Computed values

r2SCAN run on orthorhombic CdUO4 (cadmium uranate) (Cmmm, orthorhombic) finished: energy spacing of the two uppermost valence bands = 0.27 eV
r²SCAN+rVV10 run on Tl3CeSb3Se8 (R-3m), 121Sb Mössbauer spectrum finished: Sb isomer shift relative to InSb = -7.73 mm/s, Sb quadrupole interaction eQV_zz = -1.11 mm/s, main component V_zz of the EFG tensor at Sb = 2.53 ×10²¹ V/m², η_Q(Sb) = 0.31
PBEsol+DMFT run on RuCo2Ni2 (R-3m), -0.8% biaxial strain in the (0001) plane finished: computed energy band gap = 0.00 eV
PBEsol run on tetragonal MoRu4Al3 (P4/mmm, tetragonal), V_{Ru}⁰ defect, 32 atoms/cell finished: average DOS within approximately ±0.4 eV of the Fermi level = 0.462 states/eV per atom
r²SCAN+rVV10 shifted to the HSE06 gap run on nitromagnesite (Mg(NO3)2·6H2O) finished: refractive index (589 nm, 18° from c) = 1.38, 589 nm refractive index along an indicatrix axis inclined at 13° to a = 1.58, refractive index n_b at 589 nm = 1.59; vs experimental value: refractive index 1.34 (nitromagnesite, at 589 nm, least principal value)
r2SCAN run on tetragonal MgAgIn14 (P4/mmm, tetragonal) finished: N(E_F) = 0.35 per eV per atom
strained cells' stresses (r²SCAN+rVV10) run on tetragonal Ga2SbP (I-42d, tetragonal), temperature: 600, carriers: electrons, doping: 19 finished: longitudinal elastic stiffness given to AMSET = 131 GPa
HSE06 run on monoclinic Li5VO5 (C2/m, monoclinic) finished: ρ_calc = 2.891 g/cm³, mean distance to the closest neighbouring atom = 1.890 angstrom, lattice parameter a = 9.318 angstrom, b = 3.860 angstrom, lattice parameter c = 5.587 angstrom, interaxial angle β in the conventional cell = 108.8 deg
r²SCAN+U run on triclinic Cu2MgMn4(PO4)6 (P1, triclinic) finished: electron DOS effective mass = 2.6 m₀, N_c at 300 K = 1.1e+20 cm^-3, energy offset of the next same-spin conduction band = 0.13 eV, energy offset to the CBM of the other spin channel = 2.48 eV, m_h = 7.4 m₀, hole DOS effective mass = 4.4 m₀
r²SCAN+rVV10 run on monoclinic NaBeInBr4 (P2_1/m, monoclinic) finished: nearest-neighbour Be–Br distance = 2.18 angstrom, nearest-neighbour Na–Br distance = 2.91 angstrom, nearest-neighbour In–Br distance = 3.22 angstrom
PBEsol run on hexagonal BaO (barium oxide) (P6_3/m, hexagonal) finished: wavenumber of the lowest-lying optical phonon at the Brillouin zone centre (negative if imaginary) = 37.60 cm^-1, directionally averaged lattice thermal conductivity κ_L at 300 K = 2.687 W/(m·K), κ_ph(300 K) perpendicular to the c axis = 1.668 W/(m·K), κ_L along the c axis at 300 K = 4.726 W/(m·K), average κ_L at 300 K (isotopically pure) = 2.693 W/(m·K); vs experimental value: BaO (Fm-3m): thermal conductivity 3 W/(m K) (ceramic, 298 K), thermal conductivity 3 W/(m K) (300 K, experimental value quoted from Landolt-Börnstein)
BEEF-vdW run on tetragonal SrAg2O2 (I4_1/amd, tetragonal) finished: average electron effective mass = 0.78 m₀
r2SCAN run on tetragonal Sr2NiPd3Sn4 (P-4m2, tetragonal) finished: main component V_zz of the EFG tensor at Sr = 1.21 ×10²¹ V/m², η_Q(Sr) = 0.13, magnitude of the Sr quadrupole coupling constant = 8.91 MHz, highest NQR transition frequency for Sr = 1.48 MHz, main component V_zz of the EFG tensor at Ni = -0.35 ×10²¹ V/m², η_Q(Ni) = 0.00
r2SCAN run on orthorhombic Sr3Mg3Ag8 (Immm, orthorhombic) finished: ratio of absorption cross-section to particle volume for a small sphere suspended in water at wavelengths of 400 to 700 nm = 26 μm²/μm³, ratio of absorption cross-section to particle volume for a small sphere suspended in water at wavelengths of 700 to 1350 nm = 3.1 μm²/μm³
r²SCAN+rVV10 run on MoSeTe/SnS2 bilayer (remark: unreliable, as it has next to no gap) finished: binding energy between the layers = 14.69 meV/Å^2, interfacial distance = 3.68 angstrom, interface dipole Δ = -0.147 eV
r²SCAN+rVV10 run on Ba3La3YSe8 (R-3m) finished: bare conduction-electron plasma energy E_p = 2.74 eV, first (lowest) plasmon energy = 1.22 eV, energy width of the transparent range above the plasmon = 0.43 eV, fraction of incident sunlight absorbed by an opaque specimen = 76 %, VLT (10 nm film) = 91 %, spectral width of the indefinite-permittivity range = 0.00 eV
r2SCAN run on trigonal Zn3MnS4 (P3m1, trigonal) finished: root-mean-square displacement of Zn along one axis at 298 K = 0.109 angstrom, root-mean-square displacement of Mn along one axis at 298 K = 0.116 angstrom, root-mean-square displacement of S along one axis at 298 K = 0.099 angstrom
HSE06 with spin–orbit coupling run on trigonal Ba3Te2Se (P-3m1, trigonal), electron carriers finished: S at carrier concentration 1e+18 cm⁻³ and T = 300 K = -488 μV/K, S at carrier concentration 1e+19 cm⁻³ and T = 300 K = -292 μV/K, S at carrier concentration 1e+20 cm⁻³ and T = 300 K = -118 μV/K, S at carrier concentration 1e+21 cm⁻³ and T = 300 K = -29 μV/K
r²SCAN+rVV10 run on Ni2SbP (P21/c) finished: computed energy band gap = 0.00 eV
LDA run on Sr2MnO3 (Immm), -1% uniaxial strain along [010] finished: net magnetization = 0.56 μB/atom
HSE06 run on monoclinic SrCoSbO5 (C2/c, monoclinic) finished: computed energy band gap = 3.06 eV
SevenNet-0 (machine-learned potential) run on TaRhNi4 (F-43m) (remark: without LO-TO splitting) finished: highest phonon wavenumber at q = 0 (without LO–TO splitting) = 406 cm^-1
PBEsol run on In2PbICl5 (P1) finished: volume per atom = 30.2 Å3/atom
LDA run on orthorhombic SnAl2O4 (Ama2, orthorhombic), V_{O}⁰ defect (site 1 of 3), 42-atom cell, chemical potentials of the pure elements (remark: doubtful: it includes the strain energy of another functional's geometry) finished: ΔE_f = 6.17 eV